{"formula": "Tl3Np3ZrS8", "sg": "R-3m", "xc": "r2SCAN+rVV10", "calculated least direct gap [eV]": 0.20, "calculated band gap with spin-orbit coupling [eV]": 0.00}
{"formula": "KCu2MnCl6", "sg": "C2/c", "xc": "r2SCAN+U+rVV10", "formation energy [eV/atom]": -1.21}
{"formula": "carbon ditelluride", "sg": "Pbcn", "case": "at 1.5 GPa", "xc": "GLLB-SC", "hole mass (harmonic mean over directions) [m_e]": 0.239}
{"formula": "tetragonal Mn2RhSn", "sg": "I-4m2", "xc": "DFT (r2SCAN)", "calculated band gap [eV]": 0.00}
{"formula": "zircon scandium orthovanadate", "case": "at 4 GPa", "xc": "hybrid DFT (HSE06)", "remark": "without LO-TO splitting", "highest zone-center phonon frequency [cm-1]": 984, "expt.": "ScVO4 (I41/amd) at ambient pressure: highest zone-centre phonon 914.2 cm⁻¹ (powder, Raman)"}
{"formula": "CsHgPd2F8", "sg": "P-1", "xc": "DFT (r2SCAN)", "magnetisation [T]": 0.055}
{"formula": "CdHg2In3Sb3S3", "sg": "Cm", "xc": "DFT (r2SCAN)", "density [g/cm³]": 5.920, "mean distance to the nearest neighbour [Å]": 2.613, "lattice constant a [Å]": 7.731, "lattice constant b [Å]": 13.43, "lattice constant c [Å]": 7.578, "β of the conventional cell [°]": 109.8}
{"formula": "ZrFe4Rh", "sg": "F-43m", "xc": "DFT (r2SCAN)", "formation energy [eV/atom]": -0.20}
{"formula": "YZnPO", "sg": "R-3m", "case": "(10-14) surface, ending in ZnO over P, from the bulk band edges", "xc": "hybrid DFT (HSE06)", "surface electron affinity [eV]": 2.44}
{"formula": "Sr2GaGeP", "sg": "P21/m", "xc": "r2SCAN+rVV10", "electron mass (along b) [m_e]": 0.31, "electron mass (at 20° from [101]) [m_e]": 0.44, "electron mass (at 7° from [10−1]) [m_e]": 1.3}
{"formula": "Cu2CdSnTe4", "sg": "Aem2", "xc": "DFT (LDA)", "density of states within about 0.4 eV of the Fermi level [states/eV per atom]": 0.336}
{"formula": "Sn2P5O15", "sg": "Pc", "xc": "DFT (r2SCAN)", "elastic constant (C44) [GPa]": 31.2, "elastic constant (C55) [GPa]": 25.8, "elastic constant (C66) [GPa]": 13.5, "elastic constant (C15) [GPa]": -13.4, "elastic constant (C25) [GPa]": -2.3, "elastic constant (C35) [GPa]": -14.4}